| compound | experimental value | method | calculated band gap [eV] |
|---|---|---|---|
| alpha-sodium metavanadate | band gap = 3.1 eV (powder, 295 K, diffuse reflectance) | DD-r2SCANH | 6.5 |